First-principles data

According to HSE06, YAgOSe (space group P4/nmm) has an ε_inf of 6.49, a RI of 2.55, a birefringence of 0.073, a sub-bandgap reflectance of 0.190 and a clamped-ion polarisability of 11.3 Å³ per formula unit.

At the HSE06 level, Ca2(C2O4)Cl2·2H2O (space group No. 12) shows an ε_inf of 2.69, a RI of 1.64, a birefringence of 0.139, a sub-bandgap reflectance of 0.059 and a clamped-ion polarisability of 16.2 Å³ per formula unit. In the lab, Ca2(C2O4)Cl2·2H2O (C2/m) shows a refractive index of 1.645 (at 589 nm, middle principal value, optical mineralogy).